Calculated properties

GGA-PBEsol run on lead titanium oxide (Pb2Ti2O5) (space group P4/mmm) finished: formation energy from the elements = -2.11 eV/atom
r2SCAN+U run on CdCoTeO6 (space group P-31c) finished: calculated VBM–CBM gap = 1.57 eV
r²SCAN run on Zn2GeSiN4 (space group I-4), temp. 600 K finished: frequency at which the normalised accumulated lattice thermal conductivity reaches 50% = 76 cm-1, frequency at which the normalised accumulated lattice thermal conductivity reaches 90% = 136 cm-1
r²SCAN run on scandium titanium nitride (ScTi3N4) (space group Cmmm) finished: modulus of rigidity (G) = 194 GPa, Young's modulus E = 472 GPa
GGA-PBEsol run on HgZn7S6Se2 (space group P3m1) finished: average volume per atom = 20.7 Å3/atom
r²SCAN run on Y2Cu2O2TeS (space group P4mm) finished: C11 = 190 GPa, C12 = 45.2 GPa, C13 = 57.5 GPa, C33 = 122 GPa, C44 = 23.5 GPa, C66 = 44.7 GPa
r²SCAN run on V-Rh-Pt compound V2RhPt3 (space group Pmm2) finished: C44 = 161 GPa, C55 = 68.3 GPa, C66 = 155 GPa
HSE run on MoNF3 (space group P-1) finished: calculated lowest direct bandgap = 3.79 eV, calculated band gap including spin-orbit coupling = 3.76 eV
r²SCAN run on sodium silver iridium chloride (NaAg2IrCl6) (space group R-3) finished: effective mass of conduction electrons within the a–b plane = 3.3 m_e, electron effective mass along c = 2.2 m_e
r²SCAN run on Ca-Mo-Au compound CaMo4Au2 (space group R-3m) finished: density = 10.40 g cm⁻³, E_hull (compound itself excluded from the hull) = 64 meV/atom, cohesive energy = 4.76 eV/atom, N(EF) = 0.50 per eV per atom
HSE run on CuCNS (space group P63mc) finished: calculated width of the largest electronic gap close to EF = 3.215 eV, calculated HOMO-LUMO gap = 3.215 eV; vs observed: band gap 3.6 eV
r²SCAN run on CaZn3SeTe3 (space group R3m), -0.8% biaxial strain in the (0001) plane finished: E_strained − E_unstrained = 1.026 meV/atom, mean biaxial stress (tension positive) = -0.690 GPa
r²SCAN run on CaFeBN (space group P4/nmm) finished: magnetic polarization J = 0.48 T, DOS spin polarization at EF = -64 %
r2SCAN+rVV10 run on C2H10CeCl3O3 (space group P-1) finished: B0 = 19 GPa
GGA-PBEsol run on scandium zirconium oxide (Sc3ZrO6) (space group P21/m) finished: formation energy from the elements = -3.49 eV/atom
r2SCAN+rVV10 run on ordered Mg0.5Cd0.5Se (space group P-4m2) finished: effective mass of conduction electrons within the a–b plane = 0.17 m_e, electron effective mass along c = 0.19 m_e